DFT results

- chalcopyrite CuGaS2: self-consistent phonons (a learned potential corrected by r2SCAN, on DFT's structure as the potential relaxed it when warm) vibrational entropy at 300 K by SCPH in a potential corrected to r2SCAN 117.6 J/(mol K), vibrational free energy F_vib at room temperature (SCPH, r²SCAN-corrected ML potential) -5.2 meV per atom, SCPH atomic volume at room temperature using an r2SCAN-corrected potential 18.79 Å^3/atom, degree of anharmonicity at room temperature (SCPH, machine-learned potential corrected to r2SCAN) 0.251 [measured: volume = 18.75 Å³/atom (diffraction)]
- orthorhombic GeIrSe (space group Pbca): self-consistent phonons (a learned potential corrected by r2SCAN+rVV10, on DFT's structure as the potential relaxed it when warm) vibrational entropy at 300 K by SCPH in a potential corrected to r2SCAN 90.3 J/(mol K), vibrational free energy F_vib at room temperature (SCPH, r²SCAN-corrected ML potential) -10.4 meV per atom, SCPH atomic volume at room temperature using an r2SCAN-corrected potential 17.83 Å^3/atom, SCPH anharmonicity parameter σ at room temperature with an interatomic potential corrected to the r2SCAN+rVV10 level 0.14
- cubic SmS (space group Fm-3m), temperature: 300: self-consistent phonons (a learned potential corrected by r2SCAN, on DFT's structure as the potential relaxed it when warm) vibrational entropy at 300 K by SCPH in a potential corrected to r2SCAN 67.2 J/(mol K), dynamical stabilization temperature (SCPH, r2SCAN-corrected potential) 0.0 K, anharmonicity score at room temperature for classical nuclei from SCPH with an r²SCAN-corrected ML potential 0.20 [measured: standard entropy = 81.2 J/(mol K) (cubic, 298 K)]
- CaTaN2 (space group R-3m), temperature: 300: self-consistent phonons (a learned potential corrected by r2SCAN, on DFT's structure as the potential relaxed it when warm) vibrational entropy at 300 K by SCPH in a potential corrected to r2SCAN 78.8 J/(mol K), dynamical stabilization temperature (SCPH, r2SCAN-corrected potential) 0.0 K, anharmonicity score at room temperature for classical nuclei from SCPH with an r²SCAN-corrected ML potential 0.23
- tetragonal Li2HfPt2Au (space group P4/mmm), temperature: 300: self-consistent phonons (a learned potential corrected by r2SCAN, on DFT's structure as the potential relaxed it when warm) vibrational entropy at 300 K by SCPH in a potential corrected to r2SCAN 214.2 J/(mol K), dynamical stabilization temperature (SCPH, r2SCAN-corrected potential) 0.0 K, anharmonicity score at room temperature for classical nuclei from SCPH with an r²SCAN-corrected ML potential 0.22
- FeAl3Si2 (space group Pbcn), temperature: 300: self-consistent phonons (a learned potential corrected by r2SCAN, on DFT's structure as the potential relaxed it when warm) vibrational entropy at 300 K by SCPH in a potential corrected to r2SCAN 129.6 J/(mol K), dynamical stabilization temperature (SCPH, r2SCAN-corrected potential) 0.0 K, anharmonicity score at room temperature for classical nuclei from SCPH with an r²SCAN-corrected ML potential 0.19
- orthorhombic Ca3In2O6 (space group Pbam), temperature: 300: self-consistent phonons (a learned potential corrected by r2SCAN, on DFT's structure as the potential relaxed it when warm) vibrational entropy at 300 K by SCPH in a potential corrected to r2SCAN 232 J/(mol K), dynamical stabilization temperature (SCPH, r2SCAN-corrected potential) 20 K, anharmonicity score at room temperature for classical nuclei from SCPH with an r²SCAN-corrected ML potential 0.24
- tetragonal BaCu2S2, temperature: 300: self-consistent phonons (a learned potential corrected by r2SCAN+rVV10, on DFT's structure as the potential relaxed it when warm) vibrational entropy at 300 K by SCPH in a potential corrected to r2SCAN 187.0 J/(mol K), dynamical stabilization temperature (SCPH, r2SCAN-corrected potential) 0.0 K, anharmonicity score at room temperature for classical nuclei from SCPH with an r²SCAN-corrected ML potential 0.40
- hexagonal ordered Ge0.5Si0.5 (space group P63mc), temperature: 300: self-consistent phonons (a learned potential corrected by r2SCAN, on DFT's structure as the potential relaxed it when warm) vibrational entropy at 300 K by SCPH in a potential corrected to r2SCAN 24.9 J/(mol K), dynamical stabilization temperature (SCPH, r2SCAN-corrected potential) 0.0 K, anharmonicity score at room temperature for classical nuclei from SCPH with an r²SCAN-corrected ML potential 0.14
- tetragonal ScZrAs2 (space group I41/amd), temperature: 300: self-consistent phonons (a learned potential corrected by r2SCAN, on DFT's structure as the potential relaxed it when warm) vibrational entropy at 300 K by SCPH in a potential corrected to r2SCAN 125.2 J/(mol K), dynamical stabilization temperature (SCPH, r2SCAN-corrected potential) 0.0 K, anharmonicity score at room temperature for classical nuclei from SCPH with an r²SCAN-corrected ML potential 0.17
- tetragonal Tl2CdSiS4 (space group I-42m): self-consistent phonons (a learned potential corrected by r2SCAN+rVV10, on DFT's structure as the potential relaxed it when warm) vibrational entropy at 300 K by SCPH in a potential corrected to r2SCAN 309.6 J/(mol K), vibrational free energy F_vib at room temperature (SCPH, r²SCAN-corrected ML potential) -35.6 meV per atom, SCPH anharmonicity parameter σ at room temperature with an interatomic potential corrected to the r2SCAN+rVV10 level 0.25
- rhombohedral ZrB (space group R-3m), temperature: 300: self-consistent phonons (a learned potential corrected by r2SCAN+D4, on DFT's structure as the potential relaxed it when warm) vibrational entropy at 300 K by SCPH in a potential corrected to r2SCAN 34.8 J/(mol K), dynamical stabilization temperature (SCPH, r2SCAN-corrected potential) 0.0 K, anharmonicity score at room temperature for classical nuclei from SCPH with an r²SCAN-corrected ML potential 0.12